{"compound": "columbite-type Nb2MgO6", "system": "O_i center", "method": "HSE06", "donor level (0/+) above E_v [eV]": 1.51, "donor level (0/+) below E_c [eV]": 3.80, "transition level (2−/0) above E_v [eV]": 3.15, "transition level (2−/0) below E_c [eV]": 2.16}
{"compound": "Immm Na2PtO2(010) on Pm-3m BaSnO3(100)", "method": "r2SCAN+rVV10", "work per unit area to separate the interface into two free surfaces [J/m2]": 1.28, "smallest cross-interface atomic separation [Å]": 2.21, "interfacial dipole energy [eV]": -0.398}
{"compound": "TiNBr", "space_group": "R-3m", "system": "on the lattice of ZrNBr", "method": "SCAN+rVV10", "calculated energy gap [eV]": 1.16}
{"compound": "ordered Rb0.5K1.5TeO3", "space_group": "P321", "method": "r2SCAN", "convex hull distance ΔE_hull [meV atom⁻¹]": 13, "cohesion energy [eV atom⁻¹]": 3.69, "ρ_calc [g/cc]": 3.61, "spin-orbit-corrected formation energy per atom [eV atom⁻¹]": -1.611}
{"compound": "Cu2Mg2(PO4)2(OH)2·5H2O", "space_group": "C2/c", "method": "r2SCAN+U+rVV10", "maximum integrated spin magnetization within an atomic sphere [μ_B]": 0.72, "average spin splitting in the highest 1 eV of occupied states [eV]": 0.011, "splitting between spin-up and spin-down bands averaged over the bottom 1 eV of empty states [eV]": 0.003, "altermagnetic stabilisation energy, min E_other − min E_AM [meV per magnetic atom]": 0.0}
{"compound": "chalcostibite CuSbS2", "method": "r2SCANh", "remark": "without LO-TO splitting", "highest phonon wavenumber at q = 0 (without LO–TO splitting) [cm^-1]": 350, "expt.": "CuSbS2 (orthorhombic chalcostibite, Pnma): highest zone-centre phonon = 332 cm⁻¹ (film, Raman spectroscopy)"}
{"compound": "Mo10Ta", "space_group": "C2/m", "system": "(100) facet, film 5.6 angstroms in thickness", "method": "r2SCAN", "work function Φ [eV]": 3.68}
{"compound": "B2AsSb", "space_group": "R3m", "system": "ε_[1-100] = +3%, uniaxial", "method": "evGW0@r2SCAN", "calculated energy gap [eV]": 1.06}
{"compound": "UTeI", "space_group": "Pmmn", "method": "HSE06", "calculated lowest direct bandgap [eV]": 1.49}
{"compound": "InPd2Sr2", "space_group": "Fdd2", "method": "r2SCAN", "magnitude of the Pd quadrupole coupling constant [MHz]": 146, "highest nuclear quadrupole resonance frequency of palladium [MHz]": 40.6, "EFG V_zz (In) [×10²¹ V/m²]": -7.54, "In-site field-gradient asymmetry parameter": 0.17, "magnitude of the In quadrupole coupling constant [MHz]": 141, "highest nuclear quadrupole resonance frequency of indium [MHz]": 23.4}
{"compound": "MnB", "space_group": "Cmcm", "method": "r2SCAN", "net magnetization [μB per atom]": 1.04, "expt.": "saturation moment per atom = 0.77 μB (10 K, vibrating-sample magnetometry)"}
{"compound": "Bi2FePd3O8", "space_group": "P-1", "system": "at 300 K", "method": "r2SCAN+U", "median mean free path of heat carriers [nm]": 33, "median heat-carrier speed [km s⁻¹]": 2.2, "median τ_ph (heat carriers) [ps]": 15}